Simulation summary

Q: What does r2SCAN+U give for CoO4Tc [C2/m]?
A: The volume per atom is 10.4 A^3/atom.

In the lab, LuH2 (Fm-3m) shows a highest zone-centre phonon of 1200 cm⁻¹ (powder, Raman spectroscopy).
Task: estimate the PET-OMAD-S (machine-learned potential) result for fluorite-type lutetium dihydride [Fm-3m] (remark: without LO-TO splitting).
Answer: top zone-centre optical mode 1192 cm⁻¹

Task: estimate the DFT (PBEsol) result for HfWRuC [P-6m2].
Answer: wavenumber of the lowest-lying optical phonon at the Brillouin zone centre (negative if imaginary) 47.79 cm⁻¹

Task: estimate the vdW-DF-C09 result for Ca2MgH4P2O10 [P-1] (-1% biaxial strain in the (001) plane).
Answer: calculated bandgap 5.68 eV

Task: estimate the PBE+D3(BJ) result for a 2D sheet of HfSeTe [P3m1] (5L).
Answer: energy of cleavage 0.45 J m-2

Q: What does PET-OMAD-S (machine-learned potential) give for MgSSeZn [R3m] (remark: without LO-TO splitting)?
A: The top zone-centre optical mode is 346 cm⁻¹.

Q: What does DFT (PBEsol) give for MoSi2-type Ti2Pd [I4/mmm] (+1.5% biaxial strain in the (001) plane, other dimensions held)?
A: The wavenumber of the lowest-lying optical phonon at the Brillouin zone centre (negative if imaginary) is 146.7 cm⁻¹, the 300 K lattice-scattering resistivity in the basal plane is 15.06 μΩ·cm, the phonon contribution to the c-axis resistivity at 300 K is 20.32 μΩ·cm, the λep is 0.294 and the electronic mean free path at T = 300 K is 7.373 nm.

Q: What does DFT (r2SCAN) give for AgAsO2 [C2]?
A: The density is 5.34 g/cm³.

Q: What does r2SCAN+rVV10 give for Cu3S8Ta2Tl3 [C2]?
A: The density is 6.19 g/cm³, the energy above the convex hull of competing phases is -7 meV/atom and the cohesive energy is 4.55 eV/atom.

Task: estimate the DFT (LDA) result for a 2D sheet of Bi2Te3 (dibismuth tritelluride) [R-3m] (number of layers: 1).
Answer: energy of cleavage 0.39 J m-2

Q: What does r2SCAN+U give for Co2Cs2O5 [P21/c]?
A: The density is 4.81 g/cm³ and the energy above the convex hull of competing phases is 60 meV/atom.

Q: What does DFT (r2SCAN) give for CaGdIn2 [P4/mmm]?
A: The net spin moment is 0.00 μ_B/atom.

Task: estimate the r2SCAN+rVV10 result for ClLaO2Sr [Cmcm].
Answer: density 4.60 g/cm³, energy above the convex hull of competing phases 90 meV/atom and cohesive energy 5.92 eV/atom

Q: What does DFT (r2SCAN) give for LuO4ScSr [Cmc21]?
A: The mh* along the heaviest direction is 9.09 m₀, the splitting between the top two valence bands at the VBM is 0.14 eV, the minimum CB to CB+1 separation ΔE_min around the CBM is 0.23 eV, the closest approach in energy of the top valence band to the next lower band around the VBM is 0.06 eV, the abs(Ec↑ − Ec↓) is 0.00 eV and the energy separation between the VBM and the opposite-spin valence band edge is 0.00 eV.

Task: estimate the r2SCAN+D3(BJ) result for a 2D sheet of GaInSe2 [P-3m1] (3L).
Answer: calculated direct band gap 1.287 eV

Task: estimate the r2SCAN+rVV10 result for MnN3PZn [Cc].
Answer: density 5.00 g/cm³ and cohesive energy 4.49 eV/atom

Task: estimate the DFT (r2SCAN) result for H2KO4Os [C2221].
Answer: net spin moment 0.00 μ_B/atom

Q: What does DFT (r2SCAN) give for Na2WO4 [C2/c]?
A: The net spin moment is 0.00 μ_B/atom.

Q: What does hybrid DFT (HSE06) give for NbO5V [Pna21]?
A: The net spin moment is 0.00 μ_B/atom.

Task: estimate the DFT (r2SCAN) result for Ir2Y5 [C2/c].
Answer: electron group velocity at the Fermi surface 1.88 10⁵ m/s

Task: estimate the DFT (r2SCAN) result for YbMg4Cu [P-62m].
Answer: density 4.18 g/cm³, energy above the convex hull of competing phases 25 meV/atom, cohesive energy 2.21 eV/atom and DOS at EF 0.68 per eV per atom

Q: What does DFT (PBE) give for hcp Cd [P63/mmc]?
A: The ρλ figure of merit for basal-plane transport is 12.40 10⁻¹⁶ Ω m² and the (ρλ)_c is 12.38 10⁻¹⁶ Ω m².

Task: estimate the DFT (PBEsol) result for zinc-blende aluminum monophosphide [F-43m].
Answer: directionally averaged hole effective mass (harmonic mean) 0.343 m₀

Q: What does anisotropic Eliashberg theory in PBEsol give for Nb6PtCd [Pm-3]?
A: The anisotropic Eliashberg Tc is 15.7 K.

Q: What does r2SCAN+U give for Cl6ReV [R-3]?
A: The density is 4.23 g/cm³.

Task: estimate the SCAN result for NaSbN2 [R-3m].
Answer: conduction-band effective mass 0.21 m₀

Task: estimate the r2SCAN+rVV10 result for Au2F21Sc5 [P-1].
Answer: volume per atom 15.5 A^3/atom

Q: What does DFT (PBE) give for AlCo2Fe [P4/mmm] (remark: without LO-TO splitting)?
A: The top zone-centre optical mode is 345 cm⁻¹.

Q: What does DFT (r2SCAN) give for AcTaO4 [Cmc21]?
A: The low-frequency dielectric constant is 68.2.

Q: What does hybrid DFT (HSE06) give for F4HgZn [Cmmm]?
A: The volume per atom is 14.2 A^3/atom.

Q: What does DFT (r2SCAN) give for FeP2Zr2 [C2/m]?
A: The volume per atom is 16.2 A^3/atom.

Q: What does r2SCAN+rVV10 give for Cl2CsFPb [Amm2]?
A: The lowest zone-centre optical mode frequency is 25 cm⁻¹, the highest phonon frequency at Γ with the non-analytical term correction is 330 cm⁻¹ and the mean polar phonon frequency is 65 cm⁻¹.